Simulation summary

HSE06 run on Na3LiSi3B9 (No. 166) finished: calculated least direct gap = 2.05 eV
HSE06 run on Bi2CdTcO6 (R3) finished: calculated least direct gap = 2.59 eV
HSE06 run on IrSiS (No. 14) finished: calculated least direct gap = 1.94 eV
HSE06 run on YbTc2O8 (No. 164) finished: calculated least direct gap = 0.71 eV
HSE06 run on LaNb3O9 (Cmcm) finished: calculated least direct gap = 4.01 eV
HSE06 run on MgPtTeO6 (No. 102) finished: calculated least direct gap = 2.36 eV, calculated band gap with spin-orbit coupling = 2.44 eV, calculated least direct gap with spin-orbit coupling = 2.44 eV
r2SCAN+rVV10 run on KLiPaTe3 (Cmcm) finished: calculated least direct gap = 0.85 eV, calculated band gap with spin-orbit coupling = 0.70 eV
HSE06 run on AgNpCl6 (No. 148) finished: calculated least direct gap = 1.66 eV
HSE06 run on double perovskite Sr2CaUO6 finished: calculated least direct gap = 4.17 eV
HSE06 run on Cs2BaTa2O7 (No. 139) finished: calculated least direct gap = 3.97 eV, calculated band gap with spin-orbit coupling = 3.55 eV, calculated least direct gap with spin-orbit coupling = 3.89 eV
r2SCAN run on AlMo2N5 (No. 13) finished: calculated least direct gap = 1.52 eV
HSE06 run on Cd2ZnSe3 (No. 44) finished: calculated least direct gap = 1.67 eV [experiment: Cd2ZnSe3 (alloy, P63mc): band gap 1.99 eV (295 K, photoluminescence)]
HSE06 run on TlBa2PuF8 (No. 119) finished: calculated least direct gap = 3.66 eV
HSE06 run on KTlRuF6 (No. 119) finished: calculated least direct gap = 2.57 eV
HSE06 run on Sr11(CN2)2N6 (No. 136) finished: calculated least direct gap = 1.35 eV, calculated band gap with spin-orbit coupling = 1.35 eV
HSE06 run on BaVO(H2PO4)(PO4)·H2O (No. 14) finished: calculated least direct gap = 3.94 eV
r2SCAN+rVV10 run on RbLaCdSe3 (No. 63) finished: calculated least direct gap = 2.48 eV
HSE06 run on K2MgCl4 (Fd-3m) finished: calculated least direct gap = 6.45 eV
r2SCAN run on Cs3B3O4(OH)4·2H2O (Cmc21) finished: calculated least direct gap = 5.08 eV
HSE06 run on HfRuTe4 (No. 62) finished: calculated least direct gap = 0.36 eV, calculated band gap with spin-orbit coupling = 0.00 eV
GW (G0W0 from r2SCAN) run on SrZn(CN2)2 (No. 63) finished: calculated least direct gap = 5.36 eV, quasiparticle weight at valence top = 0.79, quasiparticle weight at conduction bottom = 0.85, calculated band gap with spin-orbit coupling = 5.34 eV, calculated least direct gap with spin-orbit coupling = 5.36 eV
HSE06 run on Na4Sr2SiP4 (Cc) finished: calculated least direct gap = 1.64 eV, calculated band gap with spin-orbit coupling = 1.63 eV
r2SCAN+U run on mullite-type PrMn2O5 (remark: 4f levels left out) finished: calculated least direct gap = 1.88 eV
HSE06 run on potassium cyanamide (No. 12) finished: calculated least direct gap = 4.61 eV, calculated band gap with spin-orbit coupling = 4.61 eV
r2SCAN+U run on dicesium neptunyl tetrachloride (No. 12) finished: calculated least direct gap = 2.13 eV, calculated band gap with spin-orbit coupling = 1.73 eV
HSE06 run on BaRuVO6 (No. 149) finished: calculated least direct gap = 2.29 eV
r2SCAN+rVV10 run on Cs4RaCl6 (No. 167) finished: calculated least direct gap = 5.46 eV, calculated band gap with spin-orbit coupling = 5.38 eV
HSE06 run on Ba2Ta2O7 (No. 74) finished: calculated least direct gap = 4.74 eV, calculated band gap with spin-orbit coupling = 4.40 eV, calculated least direct gap with spin-orbit coupling = 4.60 eV
r2SCAN run on Rb2Zn3(P2O7)2 (P21) finished: calculated least direct gap = 4.97 eV
HSE06 run on AuInCr4S8 (No. 216) finished: calculated least direct gap = 0.95 eV, calculated band gap with spin-orbit coupling = 0.91 eV
HSE06 run on K4HF3 (No. 221) finished: calculated least direct gap = 6.15 eV, calculated band gap with spin-orbit coupling = 5.48 eV
HSE06 run on Ca3TeO6 (R-3) finished: calculated least direct gap = 5.26 eV, calculated band gap with spin-orbit coupling = 4.96 eV, calculated least direct gap with spin-orbit coupling = 5.27 eV